{"formula": "rhombohedral Sb(0001) grown on orthorhombic Ba2ZnSb2(010)", "xc": "r²SCAN+rVV10", "remark": "this method failed a lab check: work of separation", "work of separation per unit area [J m⁻²]": 0.49}
{"formula": "sodium octahydridotriborate", "sg": "Pmn21", "xc": "r²SCAN+rVV10", "average Bader volume per Na atom [Å^3]": 9.5, "average Bader volume per B atom [Å^3]": 4.7, "average Bader volume per H atom [Å^3]": 9.1}
{"formula": "Y4IrSe3", "sg": "Cmmm", "xc": "r²SCAN", "electronic density of states at the Fermi level N(EF) [per eV per atom]": 0.38}
{"formula": "KU2S6", "sg": "Immm", "xc": "MACE-MPA-0 (machine-learned potential)", "remark": "without LO-TO splitting", "highest phonon wavenumber at q = 0 (without LO–TO splitting) [cm-1]": 286}
{"formula": "Ca2YHfBi4", "sg": "P2/m", "xc": "r²SCAN+rVV10", "position of the reflectivity dip [nm]": 500, "minimum reflectance of the dip [%]": 30}
{"formula": "PtAg7", "sg": "Fm-3m", "case": "neutral nitrogen at an interstitial site, supercell of 32 atoms", "xc": "HSE12s", "density of states within about 0.4 eV of the Fermi energy [states/eV per atom]": 0.228}
{"formula": "Ag2HgSiOTeSe2", "sg": "Cm", "xc": "GGA-PBEsol", "E_mix (ref. Ag2HgSiOTe3 and Ag2HgSiOSe3, both Cm) [meV atom⁻¹]": 5.767}
{"formula": "Ba2ZnNbO6", "sg": "Fm-3m", "xc": "r²SCAN", "nearest-neighbour bond length d(Nb–O) [Å]": 1.99, "nearest-neighbour bond length d(Zn–O) [Å]": 2.09, "nearest-neighbour bond length d(Ba–O) [Å]": 2.88}
{"formula": "NbV5Mo4", "sg": "P4/mmm", "xc": "r²SCAN", "K0 [GPa]": 220}
{"formula": "Zr2N (110) surface", "sg": "P42/mnm", "xc": "r²SCAN", "surface energy per unit area [J m⁻²]": 2.2}
{"formula": "Mg2Cd5O7", "sg": "Imm2", "xc": "PET-OMat-S (machine-learned potential)", "GH [GPa]": 26.60, "VRH-averaged elastic modulus E [GPa]": 73.07, "Poisson's ratio νH in the Hill approximation": 0.373, "isotropic aggregate VP [km s⁻¹]": 4.886, "shear sound speed (polycrystalline) [km s⁻¹]": 2.196, "ΘD (elastic) [K]": 295.5}
{"formula": "galaxite (manganese aluminum oxide)", "xc": "HSE06+D3", "remark": "D3 may have made this false", "μ_spin(Mn) [μB]": 3.98, "lab value": "ordered moment 3.7 μB (spinel, for Mn, neutron diffraction)"}
{"formula": "Cu3BS4", "sg": "I-42m", "xc": "r²SCAN", "ΔHf [eV/atom]": -0.4}
{"formula": "VFeCoIr", "sg": "Pmmm", "xc": "r²SCAN", "d ln μ/d ln V of the magnetic moment μ": 1.73, "bulk modulus −V(∂P/∂V) [GPa]": 206}
{"formula": "Rb2AlTe3O12", "sg": "R-3m", "xc": "r²SCAN", "spontaneous magnetization [T]": 0.046, "spin polarization at the Fermi level [%]": -100}
{"formula": "Mn4AlC", "sg": "I422", "xc": "SevenNet-l3i5 (machine-learned potential)", "lowest zone-centre optic mode frequency (negative when imaginary) [cm-1]": -137.7}
{"formula": "SrPdCu", "sg": "P-6m2", "xc": "r²SCAN", "interband part of Im ε(ω) at a photon energy of 3 eV": 9.2, "interband part of Im ε(ω) at a photon energy of 5 eV": 4.2}
{"formula": "ZrSiO4", "sg": "I41/amd", "case": "P on Si's site next to a vacancy of O", "xc": "HSE", "ε(3−/−) − Ev [eV]": 5.65, "Ec − ε(3−/−) [eV]": 0.80}
{"formula": "amorphous Si0.5K0.25P0.25O1.75", "xc": "r²SCAN+rVV10", "remark": "a learned potential made the glass", "average Born effective charge of K [e]": 1.19, "average Born effective charge of O [e]": -1.52, "average Born effective charge of P [e]": 3.20, "average Born effective charge of Si [e]": 3.14}
{"formula": "La4AuSn8", "sg": "Pmm2", "xc": "r²SCAN", "La 5d partial density of states at the Fermi level per eV per La atom": 0.43, "La 4f partial density of states at the Fermi level per eV per La atom": 0.061, "Au 5d partial density of states at the Fermi level per eV per Au atom": 0.056, "Sn 5s partial density of states at the Fermi level per eV per Sn atom": 0.023, "Sn 5p partial density of states at the Fermi level per eV per Sn atom": 0.26}
{"formula": "C4H14Li2O12P4", "sg": "C2/c", "xc": "r²SCAN+rVV10", "formation energy relative to the convex hull [meV atom⁻¹]": 44, "cohesive energy [eV/atom]": 4.49, "mass density [g/cm3]": 1.94}
{"formula": "Ca2BiH", "sg": "P4/nmm", "xc": "r²SCAN + spin-orbit coupling", "spin-orbit-induced spin splitting in the valence band [meV]": 0.00, "spin-splitting coefficient αVB [eV Å]": 0.00, "SOC-induced conduction-band spin splitting [meV]": 0.00, "conduction-band spin-splitting coefficient α [eV Å]": 0.00}
{"formula": "MnPd3O6", "sg": "Cmmm", "xc": "r²SCAN+U", "density-of-states mass of conduction electrons [m₀]": 1.5, "300 K effective density of conduction-band states NC [cm⁻³]": 4.6e+19, "spacing of the two lowest conduction bands in the spin channel of the CBM [eV]": 0.11, "mh* [m₀]": 2.4, "hole density-of-states effective mass [m₀]": 4.1, "NV (300 K) [cm⁻³]": 2.1e+20}
{"formula": "Ce4O3N", "sg": "Pm-3m", "xc": "r²SCAN", "computed band gap [eV]": 0.0}
{"formula": "Sc3In", "sg": "Pm-3m", "case": "neutral In vacancy, In-rich", "xc": "r²SCAN", "energy of formation [eV]": 3.7}
{"formula": "Rh2Si on Si(111), with segregated Bi", "xc": "r²SCAN", "areal energy density of the interface [J m⁻²]": 0.48}
{"formula": "Sm2Co17H3", "sg": "R-3m", "xc": "r²SCAN", "site-projected moment m(Sm), neglecting 4f moments [μB]": -0.14}
{"formula": "CsIn2SbAs (100) surface", "sg": "Pnma", "xc": "r²SCAN+rVV10", "work function [eV]": 3.1}
{"formula": "AlS", "sg": "R3m", "xc": "r²SCAN+rVV10", "Λ at κ_cum/κL = 0.5 (r2SCAN phonon BTE, 300 K) [nm]": 115.8, "τ_4ph⁻¹/τ_tot⁻¹ for heat-carrying modes (r2SCAN-BTE, T = 300 K) [%]": 11.1}
{"formula": "IrPt", "sg": "P4/nmm", "case": "lattice parameters set to FePt values", "xc": "HSE", "remark": "doubtful: it relaxed to a cell whose proportions differ from the given one's by over 8%", "computed band gap [eV]": 0.0}
{"formula": "Ba2PmPaAs4", "sg": "P2/m", "xc": "r²SCAN+rVV10", "me* (3° from [101]) [m₀]": 0.27, "electron effective mass along b [m₀]": 0.28, "me* (6° from [10−1]) [m₀]": 0.95}
{"formula": "potassium nitrite", "sg": "Cm", "xc": "r²SCAN", "volume [Å³ per atom]": 18, "lab value": "volume 18.41 Å³/atom (diffraction)"}